{"formula": "K4Li4TeS3", "sg": "I4mm", "xc": "GGA-PBEsol", "cell volume per atom [Å^3/atom]": 23.2}
{"formula": "AgMgO2", "sg": "P63/mmc, no. 194", "xc": "r²SCAN", "cell volume per atom [Å^3/atom]": 12.3}
{"formula": "LiInP2Se6", "sg": "P-31c, no. 163", "xc": "r²SCAN+rVV10", "cell volume per atom [Å^3/atom]": 24.0}
{"formula": "cubic perovskite CsHgF3", "sg": "Pm-3m, no. 221", "case": "at 2.5 GPa", "experiment": "CsHgF3 (Pm-3m) at ambient pressure: volume = 19.09 Å³/atom (diffraction)", "xc": "GGA-PBEsol", "cell volume per atom [Å^3/atom]": 18.4}
{"formula": "KZn4SbO7", "sg": "P63mc, no. 186", "experiment": "volume = 12.50 Å³/atom (293 K, diffraction)", "xc": "r²SCAN", "cell volume per atom [Å^3/atom]": 12.5}
{"formula": "MgBe2N2", "sg": "P-3m1, no. 164", "case": "-1% uniaxial strain along [0001]", "experiment": "unstrained MgBe2N2 (P-3m1): volume = 7.70 Å³/atom (diffraction)", "xc": "TPSS", "cell volume per atom [Å^3/atom]": 7.7}
{"formula": "diplatinum silicide", "sg": "I4/mmm, no. 139", "case": "+1% biaxial strain in the (001) plane", "experiment": "unstrained Pt2Si (I4/mmm): volume = 15.49 Å³/atom (diffraction)", "xc": "DFT-LDA", "cell volume per atom [Å^3/atom]": 15.3}
{"formula": "NiPtZn2", "sg": "Pnma, no. 62", "xc": "r²SCAN+rVV10", "cell volume per atom [Å^3/atom]": 12.8}
{"formula": "Tl2Ba2O3", "sg": "R-3m, no. 166", "xc": "r²SCAN", "cell volume per atom [Å^3/atom]": 22.1}
{"formula": "ScCrP", "sg": "Pnma, no. 62", "case": "no spin", "xc": "r²SCAN", "cell volume per atom [Å^3/atom]": 14.5}
{"formula": "LiAuSn", "sg": "P63/mmc, no. 194", "experiment": "volume = 19.01 Å³/atom (diffraction)", "xc": "GGA-PBEsol", "cell volume per atom [Å^3/atom]": 18.9}
{"formula": "CoCu", "sg": "P63/mmc, no. 194", "xc": "BLYP", "cell volume per atom [Å^3/atom]": 11.8}